First-principles data

barium iridium zinc boride (BaIr2Zn2B) in #123 | DFT (r2SCAN) | states at the Fermi level: 0.33 per eV per atom
RuN3O3Br in #186 | HISS (remark: doubtful) | hole mass (harmonic mean over directions): 2.171 m_e
skippenite (Bi2TeSe2) in #166, CB electrons | r2SCAN+SOC (remark: The undoped crystal's own electrons and holes change the coefficient by 10 μV/K or more up to 10¹⁸ per cm³ at 300 K, up to 10¹⁹ at 600 K and up to 10²⁰ at 900 K, and the second set's often at heavier doping and lower temperature too. Those values hang on the gap, and on giving electrons and holes the same relaxation time. r2SCAN usually makes a gap too narrow. HSE06 gives these bands a gap of 0.19 eV) | Seebeck coefficient at 600 K (doping 1e+18 per cm³): -67 μV/K | Seebeck coefficient at 600 K (doping 1e+19 per cm³): -120 μV/K | Seebeck coefficient at 600 K (doping 1e+20 per cm³): -86 μV/K
BiInTa2O8 in P-1, at 300 K | DFT (r2SCAN) | lattice thermal conductivity (a): 2.3 W/(m K) | lattice thermal conductivity (b): 2.2 W/(m K) | lattice thermal conductivity (c): 2.1 W/(m K)
Y3Mg3CuAgAl in #174 | DFT (r2SCAN) | unscreened plasma energy of free electrons: 3.50 eV | least unscreened plasma energy over polarisations: 2.59 eV | lowest plasmon: 12.10 eV | plasmonic quality −ε1/ε2 at 633 nm: 0.51 | sunlight absorbed by an opaque piece: 35 % | daylight through a 10 nm film: 29 %
palladium vanadium oxide (PdV2O6) in #15 | DFT (r2SCAN) | energy above hull: 21 meV/atom | cohesive energy: 5.42 eV/atom | density: 4.03 g/cm³
strontium magnesium gallium nitride (SrMg2Ga2N4) in #8, holes in the valence band | HSE06+SOC | Seebeck coefficient at 300 K (doping 1e+18 per cm³): 717 μV/K | Seebeck coefficient at 300 K (doping 1e+19 per cm³): 519 μV/K | Seebeck coefficient at 300 K (doping 1e+20 per cm³): 326 μV/K | Seebeck coefficient at 300 K (doping 1e+21 per cm³): 149 μV/K
yttrium scandium gallium oxide (YScGa2O6) in #147 | DFT (r2SCAN) | lattice constant a: 5.877 Å | lattice constant c: 11.65 Å | density: 5.281 g/cm³ | mean distance to the nearest neighbour: 1.983 Å
V-Ga compound V7Ga in #139 | DFT (r2SCAN) | unscreened plasma energy of free electrons: 3.01 eV | least unscreened plasma energy over polarisations: 2.36 eV | lowest plasmon: 20.06 eV | plasmonic quality −ε1/ε2 at 633 nm: 0.00 | sunlight absorbed by an opaque piece: 39 % | daylight through a 10 nm film: 22 %
ScGeSe in #129 | DFT (r2SCAN) | elastic constant (C11): 174 GPa | elastic constant (C12): 55.7 GPa | elastic constant (C13): 44.0 GPa | elastic constant (C33): 129 GPa | elastic constant (C44): 34.0 GPa | elastic constant (C66): 82.3 GPa
C5H4N2O4Zn in #14 | r2SCAN+rVV10 | nearest neighbours (N–H): 1.03 Å | nearest neighbours (C–H): 1.08 Å | nearest neighbours (C–O): 1.25 Å | nearest neighbours (C–N): 1.33 Å | nearest neighbours (Zn–N): 2.01 Å
BaZrGe2O7 in #5, at 300 kelvin | DFT (r2SCAN) | lattice thermal conductivity (a): 4.1 W/(m K) | lattice thermal conductivity (b): 2.7 W/(m K) | lattice thermal conductivity (c): 4.6 W/(m K)
Mg-In compound Mg5In in #189 | DFT (PBEsol) | resistivity at 300 K: 7.4 μΩ cm
Y-Cu-Ga compound Y2CuGa5 in #107 | DFT (r2SCAN) | field gradient Vzz (Y): -2.35 ×10²¹ V/m² | field gradient's asymmetry (Y): 0.36 | field gradient Vzz (Cu): 3.52 ×10²¹ V/m² | field gradient's asymmetry (Cu): 0.00 | quadrupole coupling size (Cu): 18.7 MHz | highest NQR line (Cu): 9.37 MHz
Na2N2F in #166 | r2SCAN+rVV10, from the Fermi surface | mean plasma frequency: 2.33 eV
Fddd Sc2S3(001) on P-3m1 CaMg2N2(0001) | r2SCAN+rVV10 with HSE06 band edges | valence offset (film less substrate): -0.310 eV | conduction offset (film less substrate): -1.68 eV
SrLaAsTe in R3m, electrons | HSE06+SOC | highest power factor over relaxation time (300 K): 11 ×10¹⁰ W/(m K² s) | highest power factor over relaxation time (600 K): 30 ×10¹⁰ W/(m K² s) | highest power factor over relaxation time (900 K): 52 ×10¹⁰ W/(m K² s)
Y-Ru-Cu compound Y6Ru5Cu in #71 | DFT (r2SCAN) | interband ε2 (3 eV): 9.9 | interband ε2 (5 eV): 9.3
Cs2PoBr6 in #225 | hybrid DFT (HSE06) | calculated least direct gap: 3.44 eV | calculated band gap with spin-orbit coupling: 2.35 eV | calculated least direct gap with spin-orbit coupling: 2.68 eV
magnesium zinc nitride (Mg2ZnN2) in #12 | DFT (PBEsol) | elastic Debye temperature: 482.5 K
La-Ni-Au compound La12Ni6Au in #204 | DFT (r2SCAN) | states at Fermi level with spin-orbit coupling: 0.82 per eV per atom
quadruple perovskite CaCu3Mn4O12 in #204 | DFT (r2SCAN) | volume: 9.3 Å³ per atom [experiment: volume = 9.49 Å³/atom (diffraction)]
rubidium thallium plutonium iodide (RbTl2PuI6) in #146 | r2SCAN+rVV10 | formation energy: -1.17 eV per atom
Bi14O16(SeO4)5 in #5, Bi-site Pb, Wyckoff position 4c at (0.24, 0, 0.82) | hybrid DFT (HSE06) (remark: further charges may be stable) | transition level above valence band (+3/+2): 0.36 eV | transition level below conduction band (+3/+2): 3.50 eV | transition level above valence band (+2/-1): 1.06 eV | transition level below conduction band (+2/-1): 2.80 eV